{"formula": "KCuTe", "sg": "P63/mmc, no. 194", "xc": "PET-OMAD-S (machine-learned potential)", "remark": "without LO-TO splitting", "highest zone-center phonon [cm⁻¹]": 187}
{"formula": "BeMg4SSe4", "sg": "R3m", "xc": "PBEsol", "remark": "without LO-TO splitting", "highest zone-center phonon [cm⁻¹]": 524}
{"formula": "Rh3Co4Ti", "sg": "Pmm2, no. 25", "xc": "SevenNet-0 (machine-learned potential)", "remark": "without LO-TO splitting", "highest zone-center phonon [cm⁻¹]": 257}
{"formula": "Ti4N3", "sg": "Cmmm", "xc": "r2SCAN", "remark": "without LO-TO splitting", "highest zone-center phonon [cm⁻¹]": 630}
{"formula": "Sn2GeS2Se4", "sg": "P3m1", "xc": "rVV10", "remark": "without LO-TO splitting", "highest zone-center phonon [cm⁻¹]": 297}
{"formula": "Bi2STeH2", "sg": "P-3m1, no. 164", "xc": "WC", "remark": "without LO-TO splitting", "highest zone-center phonon [cm⁻¹]": 658}
{"formula": "Li2CdGeSe2Te2", "sg": "Fmm2", "xc": "PBEsol", "remark": "without LO-TO splitting", "highest zone-center phonon [cm⁻¹]": 385}
{"formula": "In3Ga5P2As6", "sg": "R3m, no. 160", "case": "strained +1.2% in shear between [1-100] and [0001]", "xc": "PET-OMAD-S (machine-learned potential)", "remark": "without LO-TO splitting", "highest zone-center phonon [cm⁻¹]": 348}
{"formula": "Mg2CdHgS3Se", "sg": "Pm, no. 6", "xc": "HSE06", "remark": "without LO-TO splitting", "highest zone-center phonon [cm⁻¹]": 339}
{"formula": "Bi2Ir", "sg": "Fm-3m, no. 225", "xc": "PET-OMAD-S (machine-learned potential)", "remark": "without LO-TO splitting", "highest zone-center phonon [cm⁻¹]": 116}
{"formula": "c-Zr3N4", "sg": "I-43d, no. 220", "case": "(001) plane strained biaxially by +1%", "xc": "PBEsol", "remark": "without LO-TO splitting", "highest zone-center phonon [cm⁻¹]": 647}
{"formula": "Na2Se5", "sg": "C2/m", "xc": "WC", "remark": "without LO-TO splitting", "highest zone-center phonon [cm⁻¹]": 224}
{"formula": "Cs3K2AgSb2", "sg": "R-3m, no. 166", "case": "(0001) plane strained biaxially by -1.5%", "xc": "PBEsol", "remark": "without LO-TO splitting", "highest zone-center phonon [cm⁻¹]": 181}
{"formula": "CuPt2Si", "sg": "C2/m, no. 12", "xc": "MACE-MPA-0 (machine-learned potential)", "remark": "doubtful: it relaxed to a cell whose proportions differ from the given one's by over 8%; without LO-TO splitting", "highest zone-center phonon [cm⁻¹]": 318}
{"formula": "AuCd", "sg": "Pnma, no. 62", "case": "lattice fixed to that of AuGa", "xc": "MACE-MPA-0 (machine-learned potential)", "remark": "without LO-TO splitting", "highest zone-center phonon [cm⁻¹]": 186}
{"formula": "wurtzite GaN", "sg": "P63mc", "case": "+2% biaxial strain in the (10-10) plane", "xc": "HSE06", "remark": "without LO-TO splitting", "highest zone-center phonon [cm⁻¹]": 675, "measured": "unstrained GaN (P63mc): highest zone-centre phonon = 692 cm⁻¹ (300 K, inelastic x-ray scattering)"}